| Element | Atomic electron affinity (eV) |
|---|---|
| Fe | 0.15 |
| Be | unbound |
| Rn | unbound |
| Rh | 1.14 |
| I | 3.06 |
| Ni | 1.16 |
| As | 0.80 |
| In | 0.38 |
| Pb | 0.36 |
| Bi | 0.94 |